First-principles data

- tetragonal Pt₅TlSi [No. 123]: DFT-r2SCAN (remark: metallic, and in good metals electrons carry most of the heat) electronic thermal conductivity by Wiedemann Franz at 300 K 41 W/(m K), bulk over shear modulus 3.43, longitudinal sound speed 4.04 km/s, transverse sound speed 1.85 km/s, mean sound speed 2.09 km/s, Debye temperature 245 K, minimum lattice thermal conductivity 0.67 W/(m K)
- tetragonal PrRu₂Ge₂ [No. 139]: DFT-r2SCAN (remark: metallic, and in good metals electrons carry most of the heat) electronic thermal conductivity by Wiedemann Franz at 300 K 44 W/(m K), bulk over shear modulus 1.87, longitudinal sound speed 5.07 km/s, transverse sound speed 2.83 km/s, mean sound speed 3.15 km/s, Debye temperature 355 K, minimum lattice thermal conductivity 0.85 W/(m K)
- cubic TaNb₆In [No. 200]: DFT-r2SCAN (remark: metallic, and in good metals electrons carry most of the heat) electronic thermal conductivity by Wiedemann Franz at 300 K 12 W/(m K), bulk over shear modulus 2.48, longitudinal sound speed 5.28 km/s, transverse sound speed 2.70 km/s, mean sound speed 3.03 km/s, Debye temperature 341 K, minimum lattice thermal conductivity 0.85 W/(m K)
- tetragonal Ta₂Te [No. 129]: r2SCAN+rVV10 (remark: metallic, and in good metals electrons carry most of the heat) electronic thermal conductivity by Wiedemann Franz at 300 K (r2SCAN) 3.2 W/(m K), bulk over shear modulus 2.53, longitudinal sound speed 2.98 km/s, transverse sound speed 1.52 km/s, mean sound speed 1.70 km/s, Debye temperature 182 K, minimum lattice thermal conductivity 0.43 W/(m K)
- hexagonal Sc₃SnN₂ [No. 194]: DFT-r2SCAN (remark: metallic, and in good metals electrons carry most of the heat) electronic thermal conductivity by Wiedemann Franz at 300 K (PBEsol) 57 W/(m K), bulk over shear modulus 1.39, longitudinal sound speed 7.21 km/s, transverse sound speed 4.37 km/s, mean sound speed 4.83 km/s, Debye temperature 583 K, minimum lattice thermal conductivity 1.5 W/(m K)
- hexagonal BaCo₂Al₉ [No. 191]: DFT-r2SCAN (remark: metallic, and in good metals electrons carry most of the heat) electronic thermal conductivity by Wiedemann Franz at 300 K 51 W/(m K), bulk over shear modulus 1.27, longitudinal sound speed 6.85 km/s, transverse sound speed 4.24 km/s, mean sound speed 4.68 km/s, Debye temperature 535 K, minimum lattice thermal conductivity 1.3 W/(m K) [experiment: Debye temperature = 474 K (calorimetric, relaxation calorimetry)]
- hexagonal CaPd₂Al₃ [No. 191]: DFT-r2SCAN (remark: metallic, and in good metals electrons carry most of the heat) electronic thermal conductivity by Wiedemann Franz at 300 K 37 W/(m K), bulk over shear modulus 1.86, longitudinal sound speed 5.94 km/s, transverse sound speed 3.32 km/s, mean sound speed 3.70 km/s, Debye temperature 421 K, minimum lattice thermal conductivity 1.0 W/(m K)
- ThGe2 [Cmmm]: DFT-r2SCAN (remark: metallic, and in good metals electrons carry most of the heat) electronic thermal conductivity by Wiedemann Franz at 300 K (PBEsol) 18 W/(m K), bulk over shear modulus 1.73, longitudinal sound speed 4.34 km/s, transverse sound speed 2.48 km/s, mean sound speed 2.75 km/s, Debye temperature 286 K, minimum lattice thermal conductivity 0.63 W/(m K)
- orthorhombic Ca₂LaRh [No. 63]: DFT-r2SCAN (remark: metallic, and in good metals electrons carry most of the heat) electronic thermal conductivity by Wiedemann Franz at 300 K 12 W/(m K), bulk over shear modulus 1.76, longitudinal sound speed 3.40 km/s, transverse sound speed 1.94 km/s, mean sound speed 2.15 km/s, Debye temperature 202 K, minimum lattice thermal conductivity 0.40 W/(m K)
- orthorhombic Ti₂Ge₃Si [No. 51], 300 K: DFT-r2SCAN (remark: metallic, and in good metals electrons carry most of the heat; the lattice part leaves out scattering by electrons, so may be too high) electronic thermal conductivity by Wiedemann Franz at 300 K 31 W/(m K), lattice thermal conductivity (a) 16 W/(m K), lattice thermal conductivity (b) 15 W/(m K), lattice thermal conductivity (c) 7.6 W/(m K)
- rhombohedral SrMgAgAu [No. 160]: DFT-r2SCAN (remark: metallic, and in good metals electrons carry most of the heat) electronic thermal conductivity by Wiedemann Franz at 300 K 72 W/(m K), bulk over shear modulus 2.11, longitudinal sound speed 3.24 km/s, transverse sound speed 1.75 km/s, mean sound speed 1.95 km/s, Debye temperature 198 K, minimum lattice thermal conductivity 0.43 W/(m K)
- omega-Zr [No. 191]: DFT-r2SCAN (remark: metallic, and in good metals electrons carry most of the heat) electronic thermal conductivity by Wiedemann Franz at 300 K 18 W/(m K), bulk over shear modulus 1.98, longitudinal sound speed 4.99 km/s, transverse sound speed 2.74 km/s, mean sound speed 3.06 km/s, Debye temperature 320 K, minimum lattice thermal conductivity 0.72 W/(m K) [experiment: longitudinal speed of sound = 4.996 km/s (polycrystal, ultrasonic interferometry at about 7-11 GPa), transverse speed of sound = 2.616 km/s (polycrystal, ultrasonic interferometry at about 7-11 GPa), Debye temperature = 306.1 K (polycrystal, from elastic constants, from ultrasonic speeds at about 7-11 GPa); Zr (P63/mmc): mean speed of sound = 2.692 km/s (polycrystal, 298 K, Debye average of ultrasonic velocities)]
- trigonal Sc₃Zn₂Ga [No. 164]: DFT-r2SCAN (remark: metallic, and in good metals electrons carry most of the heat) electronic thermal conductivity by Wiedemann Franz at 300 K 27 W/(m K), bulk over shear modulus 1.67, longitudinal sound speed 5.48 km/s, transverse sound speed 3.16 km/s, mean sound speed 3.51 km/s, Debye temperature 395 K, minimum lattice thermal conductivity 0.94 W/(m K)
- hexagonal TaRu₃ [No. 187], 300 K: DFT-r2SCAN (remark: metallic, and in good metals electrons carry most of the heat; the lattice part leaves out scattering by electrons, so may be too high) electronic thermal conductivity by Wiedemann Franz at 300 K 32 W/(m K), lattice thermal conductivity (a) 16 W/(m K), lattice thermal conductivity (b) 16 W/(m K), lattice thermal conductivity (c) 6.4 W/(m K)
- tetragonal NbPd₆Zn [No. 123]: DFT-r2SCAN (remark: metallic, and in good metals electrons carry most of the heat) electronic thermal conductivity by Wiedemann Franz at 300 K 41 W/(m K), bulk over shear modulus 2.53, longitudinal sound speed 5.08 km/s, transverse sound speed 2.59 km/s, mean sound speed 2.90 km/s, Debye temperature 351 K, minimum lattice thermal conductivity 0.94 W/(m K)
- half-Heusler MgNiBi [No. 216]: DFT-r2SCAN (remark: metallic, and in good metals electrons carry most of the heat) electronic thermal conductivity by Wiedemann Franz at 300 K 74 W/(m K), bulk over shear modulus 1.99, longitudinal sound speed 4.00 km/s, transverse sound speed 2.20 km/s, mean sound speed 2.45 km/s, Debye temperature 269 K, minimum lattice thermal conductivity 0.64 W/(m K)
- tetragonal LaOsSi₃ [No. 107]: DFT-r2SCAN (remark: metallic, and in good metals electrons carry most of the heat) electronic thermal conductivity by Wiedemann Franz at 300 K 23 W/(m K), bulk over shear modulus 1.77, longitudinal sound speed 5.36 km/s, transverse sound speed 3.05 km/s, mean sound speed 3.39 km/s, Debye temperature 382 K, minimum lattice thermal conductivity 0.92 W/(m K)
- tetragonal LaPdGaN [No. 129]: DFT-r2SCAN (remark: metallic, and in good metals electrons carry most of the heat) electronic thermal conductivity by Wiedemann Franz at 300 K 25 W/(m K), bulk over shear modulus 2.40, longitudinal sound speed 4.95 km/s, transverse sound speed 2.56 km/s, mean sound speed 2.86 km/s, Debye temperature 328 K, minimum lattice thermal conductivity 0.83 W/(m K)
- tetragonal TaNbSi₂As₂ [No. 99]: DFT-r2SCAN (remark: metallic, and in good metals electrons carry most of the heat) electronic thermal conductivity by Wiedemann Franz at 300 K 15 W/(m K), bulk over shear modulus 1.55, longitudinal sound speed 6.10 km/s, transverse sound speed 3.59 km/s, mean sound speed 3.98 km/s, Debye temperature 469 K, minimum lattice thermal conductivity 1.2 W/(m K)
- hexagonal Mg₃Rh₂PtIn₃ [No. 189]: DFT-r2SCAN (remark: metallic, and in good metals electrons carry most of the heat) electronic thermal conductivity by Wiedemann Franz at 300 K 38 W/(m K), bulk over shear modulus 2.55, longitudinal sound speed 4.33 km/s, transverse sound speed 2.20 km/s, mean sound speed 2.46 km/s, Debye temperature 281 K, minimum lattice thermal conductivity 0.72 W/(m K)
- hexagonal LaIr₃B₂ [No. 191]: DFT-r2SCAN (remark: metallic, and in good metals electrons carry most of the heat) electronic thermal conductivity by Wiedemann Franz at 300 K 14 W/(m K), bulk over shear modulus 2.15, longitudinal sound speed 5.22 km/s, transverse sound speed 2.80 km/s, mean sound speed 3.12 km/s, Debye temperature 387 K, minimum lattice thermal conductivity 1.0 W/(m K)
- tetragonal LaAg₂Al₂ [No. 139]: DFT-r2SCAN (remark: metallic, and in good metals electrons carry most of the heat) electronic thermal conductivity by Wiedemann Franz at 300 K 40 W/(m K), bulk over shear modulus 2.44, longitudinal sound speed 4.45 km/s, transverse sound speed 2.29 km/s, mean sound speed 2.57 km/s, Debye temperature 275 K, minimum lattice thermal conductivity 0.65 W/(m K)
- La2MgZn [P4/mmm]: DFT-r2SCAN (remark: metallic, and in good metals electrons carry most of the heat) electronic thermal conductivity by Wiedemann Franz at 300 K (PBEsol) 15 W/(m K), bulk over shear modulus 1.87, longitudinal sound speed 3.62 km/s, transverse sound speed 2.02 km/s, mean sound speed 2.25 km/s, Debye temperature 219 K, minimum lattice thermal conductivity 0.45 W/(m K)
- SrAlSi [P-6m2]: DFT-r2SCAN (remark: metallic, and in good metals electrons carry most of the heat) electronic thermal conductivity by Wiedemann Franz at 300 K 15 W/(m K), bulk over shear modulus 1.32, longitudinal sound speed 5.97 km/s, transverse sound speed 3.67 km/s, mean sound speed 4.05 km/s, Debye temperature 413 K, minimum lattice thermal conductivity 0.87 W/(m K)
- hexagonal Ta₄GaGeC₂ [No. 187]: DFT-r2SCAN (remark: metallic, and in good metals electrons carry most of the heat) electronic thermal conductivity by Wiedemann Franz at 300 K 32 W/(m K), bulk over shear modulus 2.09, longitudinal sound speed 5.19 km/s, transverse sound speed 2.81 km/s, mean sound speed 3.13 km/s, Debye temperature 386 K, minimum lattice thermal conductivity 1.0 W/(m K)
- rhombohedral Y₂TeS [No. 166]: r2SCAN+rVV10 (remark: metallic, and in good metals electrons carry most of the heat) electronic thermal conductivity by Wiedemann Franz at 300 K (r2SCAN) 12 W/(m K), bulk over shear modulus 1.96, longitudinal sound speed 4.91 km/s, transverse sound speed 2.70 km/s, mean sound speed 3.01 km/s, Debye temperature 308 K, minimum lattice thermal conductivity 0.68 W/(m K)